crystal, symmetry, case, method, remark, result, expt.
Y5Rh2Sn, I4/mcm, -, r²SCAN, -, perceptual lightness L* 76; CIELAB a* 1; b* 1; chroma in the CIE L*a*b* colour space 2, -
SmSeO3Cl, Pnma, -, GGA-PBEsol, -, unit cell dimension a 7.210 Å; b 7.103 Å; c 8.940 Å, "a = 7.3, b = 7.079, c = 8.956 Å (on the paper's own axes)"
RbCd2F6, P-31m, -, r²SCAN, -, nearest-neighbour Cd–F distance 2.18 Å; nearest-neighbour Rb–F distance 2.84 Å, -
V11Ru, C2/m, "Ti_{V} center (site 1 of 5), sublattice concentration 1/22", GGA-PBEsol, -, unit cell dimension a 7.290 Å; b 12.48 Å; c 4.216 Å; avg. dopant–NN distance (8 neighbors) 2.612 Å; per-atom volume change ΔV/V0 0.954 %, -
BaSr2ZrAl2O9, P-3m1, +1% (0001) biaxial strain, r²SCAN, without LO-TO splitting, highest-frequency Γ mode without LO–TO splitting 760 1/cm, -
CoMnTeO6, P42nm, -, r2SCAN+U, -, me* 0.59 m0, -
Ti3CSb, Cmcm, -, r²SCAN, -, imaginary part of the dielectric constant due to interband transitions at 0.5 eV 54; imaginary part of the dielectric constant due to interband transitions at 0.75 eV 43; imaginary part of the dielectric constant due to interband transitions at 1 eV 32; imaginary part of the dielectric constant due to interband transitions at 1.25 eV 27; imaginary part of the dielectric constant due to interband transitions at 1.5 eV 21; imaginary part of the dielectric constant due to interband transitions at 2 eV 15, -
LiFeCr4S8, F-43m, -, HSE, -, calculated energy gap 1.45 eV, -
Pt2Cu3Au3, Immm, -, r²SCAN, -, unscreened Drude plasma energy 6.26 eV; unscreened plasma energy (minimum over polarisation directions) 6.13 eV; −ε′/ε″ (633 nm) 0.66; fraction of incident sunlight absorbed by an opaque specimen 30 %; T_vis of a 10 nm film 28 %; hyperbolic window width 0.00 eV, -
Pd7PtCu4, P-1, -, r²SCAN, -, density of states at the Fermi energy including spin-orbit interaction 1.05 per eV per atom, -
CaMn4O8, P-1, -, r2SCAN+U, -, total magnetic moment per atom 0.00 μB/atom, -
Rb3Cr(OH)6, R-3c, -, r2SCAN+U, -, me* 0.55 m0, -
Ru7IrO16, Immm, single copper impurity atom, r²SCAN, it replaces Ru; with a chemical potential of -1.38 eV for the replaced atom, solution energy E_sol (elemental solute reference) 0.28 eV, -
LiNiH3, Pm-3m, -, r²SCAN, -, heat of formation -0.29 eV per atom, -
BiTeSe4, P2/m, -, r2SCAN+rVV10, -, 450 nm reflectance 49 %; 550 nm reflectance 51 %; 633 nm reflectance 47 %; 650 nm reflectance 46 %, -
ScRu2Ga, P4/mmm, (101) face, r²SCAN, -, E_surf 1.84 J m-2, -
TiTaMo2O6, R3, -, GGA-PBEsol, -, heat of formation -2.18 eV per atom, -
Ca2Pd7ZnP3, I-4m2, -, r²SCAN, -, zz component of the Ca electric-field-gradient tensor in its principal axis system 0.83 ×10²¹ V/m²; Ca-site field-gradient asymmetry parameter 0.74; size of the Ca NMR quadrupolar coupling CQ 0.819 MHz; highest-frequency Ca NQR line 0.165 MHz; zz component of the Zn electric-field-gradient tensor in its principal axis system 0.26 ×10²¹ V/m²; Zn-site field-gradient asymmetry parameter 0.00, -
C11H17N3O3, Pc, -, r2SCAN+rVV10, -, 2p orbital population per C atom (occupied states) 2.7; C 2p-band center vs. VBM (occupied states) -5.16 eV; 1s orbital population per H atom (occupied states) 0.7; H 1s-band center vs. VBM (occupied states) -5.05 eV; 2p orbital population per O atom (occupied states) 4.6; O 2p-band center vs. VBM (occupied states) -3.08 eV, -
YZrFe4, F-43m, -, r²SCAN, -, heat of formation -0.08 eV per atom, -
Sm3Re2O9, P-1, -, r2SCAN shifted to the HSE06 gap, 4f levels left out, calculated absorption onset relative to the band gap 0.20 eV; direct absorption onset at α = 10 μm⁻¹ 1.68 eV; direct optical absorption coefficient α at λ = 589 nm 5.7 per μm; ideal solar conversion efficiency of a 0.5 micron thick PV cell without phonon-assisted absorption 25.0 %, -
WSSe/Mo0.75W0.25Te2 vdW heterojunction, -, -, r2SCAN+rVV10, -, binding energy Eb 17.46 meV/Å²; vdW gap width 3.746 Å; interface dipole 0.011 eV, -
MgMnCl4, R-3m, -, r2SCAN+U+rVV10 shifted to the HSE06 gap, -, refractive index for 589 nm light polarised normal to the c axis 1.80; index of refraction for c-polarized light (589 nm) 1.76, -
disodium disilicate (Na2Si2O5), P2/c, -, "a learned potential, on slabs that it relaxed and DFT didn't", -, "mean surface energy γ of the equilibrium morphology (slabs relaxed by ML force field, not by DFT) 0.47 J m-2; area fraction of the dominant facet family in the Wulff shape (MLIP-relaxed slabs, no DFT relaxation) 42 %; Wulff shape flatness (MLIP-relaxed slabs, no DFT relaxation) 1.07; equilibrium crystal shape (ECS) elongation from MLFF-relaxed slabs without DFT relaxation 3.47; equilibrium morphology sphericity (slabs optimised by ML potential, not by DFT) 0.72", -